First-principles data

Task: estimate the HSE06 result for Hf3Ni6Zn2Ga (Immm).
Answer: volume 13.8 Å³/atom

Task: estimate the r2SCAN result for Li7O6Sb (R3, #146).
Answer: highest mode slope 8.8 cm-1/GPa, highest mode Gruneisen parameter 1.24, least Gruneisen parameter of modes from 50 cm-1 0.81 and bulk modulus 98 GPa

Task: estimate the PBEsol result for AsCu3 (Pm-3m, #221).
Answer: volume 12.7 Å³/atom
As measured, AsCu3 (P-3c1) has a volume of 13.48 Å³/atom (diffraction).

Task: estimate the r2SCAN result for Ba2F8Zr (Pnma, #62).
Answer: calculated band gap 6.91 eV

Q: What does r²SCAN+rVV10 give for the MAX-phase Zr2InN(0001)/tetragonal Cu2ZnSiTe4(103) interface (remark: this method failed a lab check: work of separation)?
A: The work of separation is 2.80 J/m².

Task: estimate the r²SCAN with HSE06 band edges result for a Ge atom occupying a P lattice site in HgP2 (Pna21, #33) (site 4a at 0.12 0.44 0.35).
Answer: unpaired electrons (charge 0) 1 and unpaired electrons (charge -1) 0.00

Q: What does TASK give for BCr2 (Fddd, #70)?
A: The density of states within about 0.4 eV of the Fermi level is 0.729 states/eV per atom.

Task: estimate the r²SCAN+U result for MnO6Ti2Zn (R3, #146).
Answer: mean Bader charge (Zn) 1.39 e, mean Bader charge (Mn) 1.58 e, mean Bader charge (Ti) 2.35 e and mean Bader charge (O) -1.28 e

Q: What does r²SCAN+rVV10 give for Te3Se (Pmmn)?
A: The resistivity times mean free path along worst axis is 82.5 ×10⁻¹⁶ Ω m².

Q: What does r²SCAN+rVV10 give for C14H14O2S2 (P-1, #2)?
A: The energy above hull is 174 meV/atom, the cohesive energy is 4.89 eV/atom and the density is 1.49 g/cm³.

Q: What does PBEsol give for HgPb2S4Sn (R-3m, #166)?
A: The lowest optical phonon at the zone centre (negative if imaginary) is 40.65 cm⁻¹.

Q: What does HSE06 give for Li2ThSb2 (P-3m1)?
A: The calculated least direct gap is 1.39 eV, the calculated band gap with spin-orbit coupling is 0.59 eV and the calculated least direct gap with spin-orbit coupling is 1.11 eV.